Computed values

| Compound | Space group | Case | Method | Remark | Result | measured |
|---|---|---|---|---|---|---|
| Mg2Y6Ga3Si | #107 | -0.8% biaxial strain in the (001) plane | PBEsol | - | wavenumber of the lowest-lying optical phonon at the Brillouin zone centre (negative if imaginary) 79.03 cm^-1 | - |
| SrMg2IrGa | #123 | - | r²SCAN | - | unscreened Drude plasma frequency ħω_p 3.22 eV; smallest eigenvalue of the unscreened plasma frequency tensor 3.11 eV; energy of the lowest plasmon mode 11.84 eV; interband transition threshold 0.41 eV; αs (opaque sample) 61 %; VLT (10 nm film) 35 % | - |
| ordered BBr2Cl | #6 | - | r²SCAN+rVV10 | - | avg. Bader vol. (B) 4.4 Å³; avg. Bader vol. (Br) 37.6 Å³; avg. Bader vol. (Cl) 33.6 Å³ | - |
| Ba3Bi6GeSe13 | #11 | - | r²SCAN+rVV10 | - | 5p orbital population per Ba atom (occupied states) 6.0; mean energy of the filled barium 5p states measured from the valence band edge -12.64 eV; 6s orbital population per Bi atom (occupied states) 2.0; mean energy of the filled bismuth 6s states measured from the valence band edge -10.34 eV; 6p orbital population per Bi atom (occupied states) 2.3; 4s orbital population per Ge atom (occupied states) 1.9 | - |
| La2N2Se | C2/c | electrons | r²SCAN with spin–orbit coupling | The undoped crystal's own electrons and holes change the coefficient by 10 μV/K or more up to 10¹⁹ per cm³ at 900 K, and the second set's often at heavier doping and lower temperature too. Those values hang on the gap, and on giving electrons and holes the same relaxation time. r2SCAN usually makes a gap too narrow. HSE06 gives these bands a gap of 1.28 eV | thermopower at 900 K for a doping level of 1e+18 cm⁻³ -149 μV/K; thermopower at 900 K for a doping level of 1e+19 cm⁻³ -502 μV/K; thermopower at 900 K for a doping level of 1e+20 cm⁻³ -341 μV/K; thermopower at 900 K for a doping level of 1e+21 cm⁻³ -168 μV/K | - |
| Sc2HfZn5 | I4/mmm | - | r²SCAN | - | Curie temperature 71 K; mean-field transition temperature TMF 93 K; Curie-Weiss temperature θCW 93 K; bandwidth of spin-wave excitations 357 meV | - |
| Co4Ta2O9 | #165 | - | r²SCAN+U | - | E above hull 3 meV atom⁻¹; mass per unit volume 7.50 g/cm³; heat of formation with spin-orbit effects included -2.178 eV per atom | - |
| SrCaPt2Sn4 | Amm2 | - | r²SCAN | - | elastic constant C44 25.2 GPa; elastic constant C55 15.9 GPa; elastic constant C66 56.3 GPa | - |
| antifluorite Li2O | - | +2.4% biaxial strain in the (110) plane | PBEsol | - | V/N 8.3 Å³/atom | unstrained Li2O (Fm-3m): volume 8.18 Å³/atom (diffraction) |
| Y2Te3 | #71 | temperature: 300, bands: hse06, carriers: electrons, doping: 19 | strained cells' stresses (r²SCAN+rVV10) | - | P-wave modulus M as provided to AMSET 65 GPa | - |
| SrGa2SiN4 | #121 | - | HSE06 | - | calculated band gap 2.46 eV | - |
| Fr2CuAgTiS4 | #21 | - | r²SCAN+D3(BJ)-ATM | - | ΔHf -1.24 eV per atom | - |